Simulation summary

- Tl2Pt2AgLa (Cccm, orthorhombic): DFT (r2SCAN) average volume per atom 22.3 Å³ per atom
- CsK2(CO3)2 (C2/m): DFT (r2SCAN) average volume per atom 18.4 Å³ per atom
- SrEuO4B (Pnma, orthorhombic): DFT (r2SCAN) average volume per atom 14.2 Å³ per atom
- TiKRb2Cl6 (Immm, orthorhombic): r2SCAN+U+rVV10 average volume per atom 30.0 Å³ per atom
- BiAuPtBaSb (P2_1/m, monoclinic): r2SCAN+rVV10 average volume per atom 26.0 Å³ per atom
- Ag2SiS3 (P2_1/c, monoclinic): DFT (r2SCAN) average volume per atom 21.5 Å³ per atom
- AlMnCoO4 (P4_122, tetragonal): r2SCAN+U average volume per atom 10.1 Å³ per atom
- alpha-Zn3P2 (P42/nmc): vdW-DF-cx average volume per atom 18.2 Å³ per atom [experiment: volume 18.59 Å³/atom (diffraction)]
- Ti10ON10 (P4/mmm, tetragonal): DFT (r2SCAN) average volume per atom 10.6 Å³ per atom
- Ru4Zr2TiGe2Si2 (Immm, orthorhombic): r2SCAN+D3(BJ) average volume per atom 15.5 Å³ per atom
- InCaGe (P-62m, hexagonal): DFT (r2SCAN) average volume per atom 24.5 Å³ per atom
- UCsBr6 (R-3m, rhombohedral): r2SCAN+U average volume per atom 39.6 Å³ per atom
- Cr3Mo13 (Amm2, orthorhombic): DFT (r2SCAN) average volume per atom 15.1 Å³ per atom
- ZrMgN2 (I4_1/amd, tetragonal): DFT (r2SCAN) average volume per atom 11.4 Å³ per atom
- In2Ga5Sb7 (R3m): hybrid DFT (HSE06) average volume per atom 30.6 Å³ per atom
- KNiRuBr6 (P312): r2SCAN+U+rVV10 average volume per atom 29.5 Å³ per atom